Ge5SSe3Te in R3m, at 3 GPa / MACE-MPA-0 (machine-learned potential) (remark: doubtful: this method may have relaxed the cell to another structure than the given one) / lowest optical phonon at the zone centre (negative if imaginary) 20.77 cm⁻¹
anatase TiO2, -0.8% biaxial strain in the (001) plane / DFT-PBEsol / lowest optical phonon at the zone centre (negative if imaginary) 152.7 cm⁻¹ / mean lattice thermal conductivity at 300 K 9.504 W/(m K) / lattice thermal conductivity across the c axis at 300 K 11.40 W/(m K) / lattice thermal conductivity along the c axis at 300 K 5.707 W/(m K) / mean lattice thermal conductivity at 300 K with a single isotope of each element 9.535 W/(m K) [observed: TiO2 (I41/amd): thermal conductivity = 13.9 W/(m K) (film, 345 nm, in the basal plane, 295 K, beam-offset time-domain thermoreflectance), thermal conductivity = 4.3 W/(m K) (film, 345 nm, along c, 295 K, time-domain thermoreflectance); TiO2 (anatase, I41/amd): thermal conductivity = 5.7 W/(m K) (300 nm polycrystalline sputtered film, through-thickness, electrical conductivity below 3 S/m, pulsed light heating thermoreflectance)]
MgCd4Te5 in R3m / DFT-r2SCAN / powder d 42.8 pm/V / largest d with pump and harmonic polarised alike 60.4 pm/V / Miller ratio 0.211 pm/V
Ba3Y2MoO9 in C2/c / DFT-r2SCAN / electron Frohlich coupling 3.99 / electron polaron binding 257 meV / mean longitudinal polar phonon 61 meV
PuSBr in Pmmn / r2SCAN+rVV10 / energy above hull 51 meV/atom / cohesive energy 4.76 eV/atom / density 6.56 g/cm³ / formation energy with spin-orbit coupling -1.966 eV/atom
Ir2S3 in Pbcn, mobile electrons / r2SCAN + spin-orbit coupling (remark: The undoped crystal's own electrons and holes change the coefficient by 10 μV/K or more up to 10¹⁹ per cm³ at 900 K, and the second set's often at heavier doping and lower temperature too. Those values hang on the gap, and on giving electrons and holes the same relaxation time. r2SCAN usually makes a gap too narrow) / highest power factor over relaxation time (300 K) 27 ×10¹⁰ W/(m K² s) / highest power factor over relaxation time (600 K) 47 ×10¹⁰ W/(m K² s) / highest power factor over relaxation time (900 K) 55 ×10¹⁰ W/(m K² s)
BaAg2SiSe2S2 in C2 / r2SCAN+rVV10 / mean Bader basin volume (Ag) 22.2 Å³ / mean Bader basin volume (Ba) 26.4 Å³ / mean Bader basin volume (Si) 6.7 Å³ / mean Bader basin volume (Se) 30.5 Å³ / mean Bader basin volume (S) 27.4 Å³
GaAl4P2As3 in I-4m2, (100) surface, 5.9 Å film / DFT-PBEsol / surface electron affinity 5.18 eV
Ca2MnWN4 in Pmn21 / DFT-r2SCAN / vibrational free energy (50 K) 66 meV/atom / vibrational free energy (100 K) 64 meV/atom / vibrational free energy (200 K) 54 meV/atom / vibrational free energy (298 K) 36 meV/atom / vibrational free energy (600 K) -54 meV/atom / vibrational free energy (1000 K) -229 meV/atom
Hf4ZnAlN2 in P-6m2, (11-20) surface, 6.4 Å film / DFT-PBEsol / density of states within about 0.2 eV of the Fermi level 0.588 states/eV per atom
MoFeRh6 in P4/mmm / DFT-r2SCAN / plasma frequency 4.84 eV / rms Fermi velocity 4.37 ×10⁵ m/s / resistivity times mean free path 10.0 ×10⁻¹⁶ Ω m² / lowest plasma frequency 3.88 eV / highest plasma frequency 5.25 eV / resistivity times mean free path along best axis 8.34 ×10⁻¹⁶ Ω m²
P63/mmc WB2(0001) on Cmcm ZrSi(111) / r2SCAN+rVV10 / work of separation 4.20 J/m² / shortest distance across 2.47 Å / contact potential 0.72 eV